Computed values

* RhNiTi2 in P4/mmm: MACE-MPA-0 (machine-learned potential) softest optical mode frequency at q = 0 (negative if unstable) 67.69 cm-1
* rock-salt CaS: GW (G₀W₀@PBEsol) calculated direct gap Eg,dir 4.910 eV; vs observed: smallest direct gap 5.34 eV (NaCl structure, 2 K, at X)
* Li2IrCuZn2 in P3m1: r2SCAN meta-GGA crystallographic density Dx 8.43 g cm⁻³, cohesive energy 3.08 eV/atom, total DOS at the Fermi energy 0.26 per eV per atom
* Ra3SrBi2 in Immm: DFT (PBEsol) ω_log 5.3 meV, London magnetic penetration depth of the defect-free crystal 148 nm, superconducting coherence length in the clean limit 666 nm, λ × mean-squared phonon energy 19 meV²
* Y3IrAl3Si2 in P-62m: DFT (PBE) magnetization M 0.00 μB per atom
* Rb2TiBr6 in Fm-3m: r2SCAN meta-GGA enthalpy of formation -1.71 eV/atom; vs observed: formation enthalpy -1517 kJ/mol
* HfTi2VO8 in Pmmm, +2% uniaxial strain along [001]: DFT (PBEsol) (remark: doubtful) degree of spin polarisation around EF 90.67 %
* Cu2O in Pn-3m: rigid-ion Morse (force field) average volume per atom 13.0 Å³ per atom; vs observed: volume 12.97 Å³/atom (diffraction)
* TlBF4 in I4_1/amd: r2SCAN meta-GGA crystallographic density Dx 4.75 g cm⁻³, E_hull (compound itself excluded from the hull) 39 meV/atom, cohesive energy 4.76 eV/atom
* SnGe5Si2 in R3m, +1.5% biaxial strain in the (0001) plane, other dimensions held: DFT-LDA calculated bandgap 0.00 eV
* Tl3NiCl5 in Cmcm: r2SCAN+U enthalpy of formation -1.09 eV/atom
* zinc-blende AlAs, at 1 GPa: DFT (PBEsol) (remark: without LO-TO splitting) highest-frequency Γ mode without LO–TO splitting 359 cm-1; vs observed: AlAs (zinc blende, F-43m) at ambient pressure: highest zone-centre phonon 363 cm⁻¹ (Raman)
* HfBiH in P4/nmm: DFT (PBEsol) ratio of the largest to the smallest principal resistivity 1.38, ρph(300 K) along the most conductive axis 54.98 micro-ohm cm, resistivity of a square wire of width 8 nm at 300 K 102.6 micro-ohm cm
* Cu3Mg2O6 in P1: r2SCAN meta-GGA crystallographic density Dx 4.71 g cm⁻³, E_hull (compound itself excluded from the hull) 43 meV/atom, cohesive energy 4.39 eV/atom
* In2AlAs2Sb in I-4m2: MACE-MPA-0 (machine-learned potential) softest optical mode frequency at q = 0 (negative if unstable) 49.23 cm-1
* RaPoO3 in P2_1/c: r2SCAN with spin-orbit coupling signed inversion gap at the r2SCAN level (positive if normal, negative if inverted) 0.28 eV
* Au4In3Sn5 in P-4m2: r2SCAN meta-GGA magnetization M 0.00 μB per atom
* Pb3O4 in P42/mbc: r2SCAN meta-GGA calculated bandgap 1.53 eV; vs observed: band gap 2.1 eV (powder, optical)
* α-LiNH2 in I-4: r2SCAN meta-GGA magnetization M 0.00 μB per atom
* WSBr4 in I4: r2SCAN+rVV10 average volume per atom 30.4 Å³ per atom; vs observed: WSBr4 (P21/c): volume 29.21 Å³/atom (diffraction)
* Cs2Co2O5 in Cm: r2SCAN+U crystallographic density Dx 3.79 g cm⁻³, E_hull (compound itself excluded from the hull) 104 meV/atom
* Y2Ta7Ir3B8 in Pmmm: DFT (PBE) magnetization M 0.00 μB per atom
* MgCdZnS3 in P3m1: PBE0@PBE calculated direct gap Eg,dir 3.535 eV
* pyrite-type PtBi2 in Pa-3: r2SCAN meta-GGA shear modulus 35 GPa, E-modulus 92 GPa
* NeCoF3 in Cmmm: r2SCAN+U crystallographic density Dx 4.02 g cm⁻³, E_hull (compound itself excluded from the hull) 45 meV/atom
* RbAuTe in Pmma: DD-r2SCANH with spin-orbit coupling Eg^dir − Eg (DD-r2SCANH) 0.01 eV
* K2ReI6 in P21/c: r2SCAN meta-GGA largest atomic magnetic moment 2.15 Bohr magnetons, net magnetization 0.00 T, energy change from FM to the most stable non-FM ordering -10 meV per magnetic atom
* AgO in P4_2/mmc, wavelength: 633, thickness: 200: DFT (PBEsol) color coordinate a* -9, b* (yellowness/blueness) -15, C* value in CIELAB colour space 17, flat-surface solar absorptance 54 %, light transmittance τv of a layer of thickness 200 nm under daylight illumination 6 %, photon-energy span of the hyperbolic band 0.00 eV
* CaHF in P4/nmm: r2SCAN meta-GGA crystallographic density Dx 2.49 g cm⁻³, E_hull (compound itself excluded from the hull) 16 meV/atom, cohesive energy 4.21 eV/atom
* CaRhCuZn3 in P-6m2: r2SCAN meta-GGA enthalpy of formation -0.38 eV/atom
* InPN2 in P3m1, two-dimensional crystal, 1 ML: PBE+D3(BJ) cleaving energy 0.39 J/m^2
* B2NP in P3m1: GFN1-xTB (tight binding) calculated direct gap Eg,dir 1.178 eV